## tetragonal barium neodymium copper oxide (BaNd2CuO5) (space group P4/mbm)
r²SCAN results
remark: 4f levels left out; 4f moments left out
gap slope with pressure: 5.5 meV/GPa
calculated gap slope with log volume: -0.73 eV
log moment slope with log volume: 0.10
hydrostatic bulk modulus: 134 GPa

## monoclinic ordered Ba3BiSb0.5As0.5 (space group P2_1/c)
r2SCAN+rVV10 results
gap slope with pressure: 19.4 meV/GPa
calculated gap slope with log volume: -0.46 eV
calculated least direct gap slope with log volume: -0.46 eV
hydrostatic bulk modulus: 23.9 GPa

## triclinic Ba1 Ca1 La1 O6 Sb1 (space group P-1)
r²SCAN results
gap slope with pressure: 40.9 meV/GPa
calculated gap slope with log volume: -5.19 eV
calculated least direct gap slope with log volume: -6.09 eV
hydrostatic bulk modulus: 127 GPa

## tetragonal Cd1 P2 Si1 (space group I-42d)
r²SCAN results
gap slope with pressure: -28.6 meV/GPa
calculated gap slope with log volume: 2.38 eV
calculated least direct gap slope with log volume: 2.38 eV
hydrostatic bulk modulus: 83.1 GPa
expt.: pressure slope of the gap = -7 meV/GPa (chalcopyrite, pseudodirect gap, absorption), bulk modulus = 97 GPa (chalcopyrite)

## tetragonal lanthanum nickel oxide (La4Ni3O8) (space group I4/mmm)
r2SCAN+U results
gap slope with pressure: 6.6 meV/GPa
calculated gap slope with log volume: -0.92 eV
calculated least direct gap slope with log volume: -1.25 eV
log moment slope with log volume: 0.18
hydrostatic bulk modulus: 140 GPa
expt.: bulk modulus = 134 GPa (synchrotron powder XRD in a diamond anvil cell)

## trigonal magnesium beryllium nitride (MgBe2N2) (space group P-3m1)
r²SCAN results
gap slope with pressure: 16.0 meV/GPa
calculated gap slope with log volume: -3.17 eV
calculated least direct gap slope with log volume: -11.7 eV
hydrostatic bulk modulus: 198 GPa

## monoclinic C14H12CdO8S (space group P2/c)
r2SCAN+rVV10 results
gap slope with pressure: -67.4 meV/GPa
calculated gap slope with log volume: 1.19 eV
calculated least direct gap slope with log volume: 1.37 eV
hydrostatic bulk modulus: 17.7 GPa

## AgPtF6 (space group C2/m)
r²SCAN results
gap slope with pressure: 69.9 meV/GPa
calculated gap slope with log volume: -1.91 eV
calculated least direct gap slope with log volume: -2.39 eV
log moment slope with log volume: 0.07
hydrostatic bulk modulus: 27.3 GPa

## triclinic Pb3AlF9·H2O (space group P-1)
r²SCAN results
gap slope with pressure: 53.3 meV/GPa
calculated gap slope with log volume: -2.92 eV
hydrostatic bulk modulus: 54.7 GPa